K2LiCoH6 (P-3m1), at 300 K by r2SCAN -> median heat-carrier speed in the most thermally conductive direction 3.7 km/s, κ-weighted median phonon lifetime for transport along the most conductive direction 8.8 ps
Sr2Ag2Zn15 (R-3m) by r2SCAN -> shear modulus 39.3 GPa, Young's modulus E 100 GPa, Poisson's ratio (μ) 0.27, calculated density 7.11 g/cm3, K 73.5 GPa, A_U 0.12
PdAs2 (Pnnm) by PET-MAD-S 1.6 (machine-learned potential) -> frequency of the lowest Γ-point optical mode (negative values denote imaginary frequencies) 101.3 1/cm
ScPd (Pnma) by r2SCAN -> wavelength of the reflectance dip 400 nm, dip reflectance 36 %
B8 BaO, biaxially strained by +2% in the (10-10) plane by PET-OMAD-S+D3(BJ) (machine-learned potential) -> atomic volume 19.9 A^3/atom
RbFeF6 (R-3) by r²SCAN+U -> maximum local moment m_max 2.51 Bohr magnetons, saturation magnetisation μ_0M_s 0.00 T, energy of the lowest non-ferromagnetic order relative to the ferromagnetic state -1 meV per magnetic atom
NaSmCoWO6 (P21) by r²SCAN+U -> atomic volume 11.8 A^3/atom
TbH2Br (R-3m), electrons in the conduction band by HSE06 -> Seebeck coefficient at 900 K and a carrier concentration of 1e+18 cm⁻³ -790 uV/K, Seebeck coefficient at 900 K and a carrier concentration of 1e+19 cm⁻³ -592 uV/K, Seebeck coefficient at 900 K and a carrier concentration of 1e+20 cm⁻³ -394 uV/K, Seebeck coefficient at 900 K and a carrier concentration of 1e+21 cm⁻³ -204 uV/K
molybdenite (MoS2) (P63/mmc), complex of molybdenum-site tantalum and sulfur-site carbon (Ta_Mo–C_S) by HSE06 (remark: shallow levels aren't counted) -> most positive stable net charge -1 e, min. stable charge state -2 e
YMg3Rh (P21/m) by r2SCAN -> second-order elastic constant C44 9.5 GPa, second-order elastic constant C55 14.5 GPa, second-order elastic constant C66 33.4 GPa, second-order elastic constant C15 -15.2 GPa, second-order elastic constant C25 -2.6 GPa, second-order elastic constant C35 15.6 GPa
CaPtZn11 (C2/m) by r2SCAN -> second-order elastic constant C11 131 GPa, second-order elastic constant C12 64.4 GPa, second-order elastic constant C13 74.3 GPa, second-order elastic constant C22 137 GPa, second-order elastic constant C23 76.1 GPa, second-order elastic constant C33 134 GPa
Zr2BBr2 (R-3m) by r²SCAN+rVV10 -> bare conduction-electron plasma energy E_p 3.59 eV, minimum unscreened plasma energy over polarizations 0.56 eV, ħω of the lowest plasmon 19.50 eV, interband absorption onset energy 1.00 eV, solar absorptance of an opaque sample 64 %, luminous transmittance T_lum for a 10 nm thin film 70 %
Sr2PdCu (P21/m) by r2SCAN -> lightness in the CIE L*a*b* color space 76, a* 3, CIELAB b* 7, metric chroma C*_ab 8
Hg2Cr2O8·H2O (C2/c), holes in the valence band by r²SCAN with spin–orbit coupling (remark: The holes are so heavy that they may hop rather than move in bands, which the calculation assumes) -> Seebeck coefficient at 600 K and a carrier concentration of 1e+18 cm⁻³ 777 uV/K, Seebeck coefficient at 600 K and a carrier concentration of 1e+19 cm⁻³ 578 uV/K, Seebeck coefficient at 600 K and a carrier concentration of 1e+20 cm⁻³ 380 uV/K, Seebeck coefficient at 600 K and a carrier concentration of 1e+21 cm⁻³ 182 uV/K
Rb3KZn2F9 (P-3m1) by r2SCAN -> local magnetic moment on Zn 0.16 Bohr magnetons
Ta2Se (P4/nmm) by PBEsol with spin–orbit coupling -> λ_ep 0.70, proportion of the total e-ph coupling strength λ carried by the three lowest-lying branches 40 %, superconducting critical temperature T_c 3.6 K, T_c^aniso 3.8 K, McMillan superconducting critical temperature 3.9 K, Allen–Dynes T_c 4.0 K [experiment: electron–phonon coupling constant 0.61 (layered tetragonal, tP6, ceramic, by McMillan's formula, heat capacity with McMillan equation), superconducting temperature 3.8 K (by susceptibility, resistivity and heat capacity, on a polycrystal)]
Sm2(C4O4)3·4H2O (P21/c) by r²SCAN+rVV10 (remark: 4f levels left out) -> energy above hull (E_hull) 237 meV atom⁻¹, calculated density 3.06 g/cm3
Ca2MnNpO6 (R-3) by r²SCAN+U -> formation energy from the elements -3.09 eV per atom
Hf3ZrAl8 (P3m1) by r2SCAN -> bare conduction-electron plasma energy E_p 2.23 eV, minimum unscreened plasma energy over polarizations 2.13 eV, ħω of the lowest plasmon 17.04 eV, solar absorptance of an opaque sample 42 %, luminous transmittance T_lum for a 10 nm thin film 17 %, spectral width of the hyperbolic regime 0.00 eV
LaPS4 (P21/m) by r²SCAN with spin–orbit coupling -> valence-band spin splitting 0.00 meV, valence-band spin-splitting strength α_v 0.00 eV Å, magnitude of the conduction-band spin splitting 0.00 meV, conduction-band spin-splitting coefficient α 0.00 eV Å
HfTaPt10 (C2/m) by r2SCAN -> atomic volume 15.7 A^3/atom
Ca2Au3In6 (P-62m) by r2SCAN -> NN Au–In separation 2.65 Å, NN Ca–Au separation 3.46 Å
Fe2Ni (Cmcm) by r2SCAN -> iron 3d density of states at the Fermi energy per eV per iron atom 0.59, nickel 3d density of states at the Fermi energy per eV per nickel atom 0.63
YInO3 (P63cm), hydrogen in an interstitial position (H_i), at the defect's most favorable μ limit by r²SCAN with HSE06 band edges -> E_form (E_F at midgap) 0.05 eV
YRh4ZnGa2 (P4/mmm) by r2SCAN -> lightness in the CIE L*a*b* color space 77, a* -4, CIELAB b* 6, metric chroma C*_ab 7
Bi2O3 (P1) by r2SCAN -> m_e* 0.74 m_e
SrAg2BiSb (P4/nmm) by r²SCAN+rVV10 -> calculated density 7.87 g/cm3, energy relative to competing phases 55 meV atom⁻¹, cohesive energy E_c 3.19 eV per atom, total DOS at the Fermi energy 0.24 per eV per atom
Cs2RbInF6 (R-3) by HSE06 -> m_e* 0.50 m_e
Na2CuFeF7 (Cc) by r²SCAN+U -> atomic volume 12.5 A^3/atom [experiment: Na2CuFeF7 (C2/c): volume 12.72 Å³/atom (293 K, diffraction)]
GaAlN2 (P3m1), electrons in the conduction band by r²SCAN with spin–orbit coupling -> Seebeck coefficient at 600 K and a carrier concentration of 1e+18 cm⁻³ -405 uV/K, Seebeck coefficient at 600 K and a carrier concentration of 1e+19 cm⁻³ -214 uV/K, Seebeck coefficient at 600 K and a carrier concentration of 1e+20 cm⁻³ -71 uV/K
L11 PtAg by r2SCAN -> lightness in the CIE L*a*b* color space 82, a* 2, CIELAB b* 8, metric chroma C*_ab 8
Ca2LaPaSe6 (R3) by HSE06 -> calculated E_gap 2.86 eV